formula, source, conventional cell volume [Å³]
"UCo2 (C15, Fd-3m, 24 atoms per cell)", lab-measured, 339.8
"AgC6F5 (Cmcm, Z = 4, 173 K, diffraction)", lab-measured, 631.4
"CuH2C2BrN (P-1, Z = 2, 120 K, diffraction)", lab-measured, 194.5
"SrCuSi4O10 (P4/ncc, Z = 4, 298 K, diffraction)", lab-measured, 847.4
"HoRh2Si2 (I4/mmm, 10 atoms per cell)", lab-measured, 159.4
"Li2MnP4O12 (Pnma, 76 atoms per cell, 296 K, diffraction)", lab-measured, 883.1
"LuVO4 (I41/amd, Z = 4, 298 K, diffraction)", lab-measured, 307.3
"Li4NH (tetragonal low-temperature phase, I41/a, Z = 4, 298 K, powder XRD)", lab-measured, 236.8
"C7H5BrClNO2 (P1, Z = 2, 298 K, diffraction)", lab-measured, 440.2
"Ba2GaP4HO14 (P-1, 22 atoms per cell, 295 K, diffraction)", lab-measured, 276.4
"Sc3IrC4 (C2/m, 32 atoms per cell, diffraction)", lab-measured, 370.1
"LaTmO3 (Pnma, 20 atoms per cell, powder, diffraction)", lab-measured, 299.5
"CrSi (P213, 8 atoms per cell, diffraction)", lab-measured, 98.61
"In3Y (Pm-3m, Z = 1, 300 K, X-ray diffraction)", lab-measured, 96.98
"Sr3Ce(PO4)(CO3)3 (daqingshanite-(Ce), trigonal, R3m, hexagonal axes, Z = 3, single crystal)", lab-measured, 808.2
"Ti (β, bcc, Im-3m, 2 atoms per cell, high-temperature phase)", lab-measured, 36.26
"Mg2Ni (P6222, Z = 6)", lab-measured, 310.5
"CuTe2 (Pa-3, 12 atoms per cell)", lab-measured, 288.2
"LaCuTeO (P4/nmm, Z = 2, Rietveld refinement of powder diffraction)", lab-measured, 163.3
"LiTa3O8 (C2/c, 48 atoms per cell, diffraction)", lab-measured, 547.6
"LuNi2 (Fd-3m, 24 atoms per cell, powder X-ray diffraction)", lab-measured, 352.5
"Cr2B3 (Cmcm, 20 atoms per cell, diffraction)", lab-measured, 162
"C16H11N3 (P-1, Z = 2, 293 K, diffraction)", lab-measured, 593.2
"TaGe2 (P6222, Z = 3, diffraction)", lab-measured, 142.1
"Rb2HfF6 (P-3m1, 9 atoms per cell, diffraction)", lab-measured, 156.9
"Ta3AlC2 (P63/mmc, 12 atoms per cell)", lab-measured, 158.4
"BaSiPd (P213, 12 atoms per cell)", lab-measured, 295.7
"CH3N5O4 (P212121, Z = 4, 293 K, diffraction)", lab-measured, 525.5
"Mg3Sb2 (trigonal, P-3m1, Z = 1)", lab-measured, 129.1
"Ru2MnSi (L21, Fm-3m, Z = 4, 298 K)", lab-measured, 204
"Sm3Fe5O12 (garnet, Ia-3d, 160 atoms per cell, 298 K)", lab-measured, 1964
"ScBRh3 (Pm-3m, 5 atoms per cell, diffraction)", lab-measured, 67.82